Computed values

C12H7LaN2O7 in Cc | r²SCAN+rVV10 | valence-band separation Ev1 − Ev2 0.00 eV
tetragonal SnCd3Se4 in I4/mmm, #139, (001) in-plane biaxial strain of -3% | PET-MAD-S 1.6 (machine-learned potential) | energy relative to the unstrained structure 17.48 meV/atom | direction-averaged in-plane stress σip (positive for tension) -4.200 GPa
CsScCl2F2 in P4/mmm | r²SCAN+SOC | electronic band gap at the r2SCAN+SOC level 4.83 eV
trigonal Sr3CoTa2O9 in P-3m1, #164 | r²SCAN+U | second-order elastic constant C11 264 GPa | second-order elastic constant C12 108 GPa | second-order elastic constant C13 103 GPa | second-order elastic constant C33 283 GPa | second-order elastic constant C44 72.2 GPa | second-order elastic constant C14 4.1 GPa
trigonal RbNaRhCl6 in P312, #149 | r²SCAN+rVV10 shifted to the HSE06 gap | calculated absorption onset relative to the band gap 0.19 eV | E_onset (direct absorption, α = 10/μm) 1.57 eV | direct contribution to the absorption coefficient at 589 nm 2.9 per μm | ideal solar conversion efficiency of a 0.5 micron thick PV cell without phonon-assisted absorption 24.0 %
β-Sr2VO4 | hybrid DFT (HSE06) | ε_inf 3.64 | index of refraction (n) 1.91 | linear birefringence 0.028 | electronic zero-frequency reflectivity R(0) 0.097 | electronic polarisability 11.5 Å³ per formula unit; vs observed: Sr2VO4 (tetragonal K2NiF4-type, I4/mmm): electronic permittivity 5.93 (ceramic, 13 K, infrared reflectivity)
monoclinic Y2Mn4Zn3C3 in C2/c, #15 | DFT (r2SCAN) | N_4d(EF) of Y in states/(eV·Y atom) 0.40 | N_3d(EF) of Mn in states/(eV·Mn atom) 0.52 | N_3d(EF) of Zn in states/(eV·Zn atom) 0.007 | N_2p(EF) of C in states/(eV·C atom) 0.20
Ba2FeNbO6 in P63/mmc | r²SCAN+U | average volume per atom 13.8 Å³ per atom
orthorhombic TaNb2Rh in Ama2, #40 | DFT (r2SCAN) | N_5d(EF) of Ta in states/(eV·Ta atom) 0.39 | N_4d(EF) of Nb in states/(eV·Nb atom) 0.51 | N_4d(EF) of Rh in states/(eV·Rh atom) 0.35
Zr3V2Ga6 in Pmmn | DFT (r2SCAN) | mean Bader atomic volume of zirconium 15.5 Å^3 | mean Bader atomic volume of vanadium 13.0 Å^3 | mean Bader atomic volume of gallium 19.3 Å^3
Li4CuAt5 in R3m | r²SCAN+rVV10 | average volume per atom 33.9 Å³ per atom
tetragonal CdIn2GeAs4 in I-42m, #121 | DFT (PBEsol) | E_f -0.12 eV per atom
hexagonal CuAg4In3 in P-6m2, #187, fixed AuAg4In3 cell | DFT (r2SCAN) (remark: doubtful) | DOS within ~0.2 eV of EF 0.376 states/eV per atom
hexagonal LaPdP in P63/mmc, #194 | HSE06+SOC | σ/τ at zero doping and T = 300 K 57 ×10¹⁸ per Ω m s | σ/τ at zero doping and T = 600 K 58 ×10¹⁸ per Ω m s | σ/τ at zero doping and T = 900 K 62 ×10¹⁸ per Ω m s
V5Mo6Al in Cmmm | DFT (r2SCAN) | shortest V–V distance 2.60 Å | nearest-neighbour bond length d(V–Mo) 2.61 Å | nearest-neighbour bond length d(Mo–Al) 2.68 Å
monoclinic Ba2LaTaO6 in C2/m, #12, substitutional fluorine on the oxygen site, Wyckoff 4i, at 0.27 0 0.2 in direct coordinates | r²SCAN with HSE06 band edges (remark: further charges may be stable) | unpaired-electron count n_unp at a net charge of +1 0.00 | unpaired-electron count n_unp at a net charge of 0 1
orthorhombic Cs2Cu2SSe (0 1 0) surface in Amm2, #38, thickness t = 5.4 Å | DFT (PBEsol) | surface energy per unit area 0.20 J/m²
tetragonal AgZn2BO4 in I-42m, #121, hole carriers | r²SCAN+SOC (remark: The undoped crystal's own electrons and holes change the coefficient by 10 μV/K or more up to 10¹⁹ per cm³ at 900 K, and the second set's often at heavier doping and lower temperature too. Those values hang on the gap, and on giving electrons and holes the same relaxation time. r2SCAN usually makes a gap too narrow. HSE06 gives these bands a gap of 2.09 eV) | highest power factor normalised by the relaxation time at 300 K 28 ×10¹⁰ W/(m K² s) | highest power factor normalised by the relaxation time at 600 K 56 ×10¹⁰ W/(m K² s) | highest power factor normalised by the relaxation time at 900 K 72 ×10¹⁰ W/(m K² s)
cubic La3GeI3 in I4132, #214 | r²SCAN+rVV10 | density of states at the Fermi level with spin-orbit coupling 0.41 per eV per atom
rhombohedral In6Bi (10-11) surface in R-3, #148, outermost layer In, subsurface In and In | DFT (r2SCAN) | work function φ 3.92 eV
KAg2IrF8 in P2/m | DFT (r2SCAN) | K-site Vzz -2.40 ×10²¹ V/m² | quadrupole asymmetry parameter for potassium 0.37 | K quadrupolar coupling magnitude 3.50 MHz | highest K NQR frequency 1.79 MHz | Ag-site Vzz 5.63 ×10²¹ V/m²
tetragonal Co8Si in I4/mmm, #139 | DFT (r2SCAN) | average volume per atom 10.8 Å³ per atom
triclinic BiMnVO5 (0 1 0) surface in P-1, #2, outermost layer O, subsurface V, from the bulk band edges | hybrid DFT (HSE06) | surface EA 4.52 eV
trigonal MgHg2S3 in P-3m1, #164 | SCAN+rVV10 | average volume per atom 19.8 Å³ per atom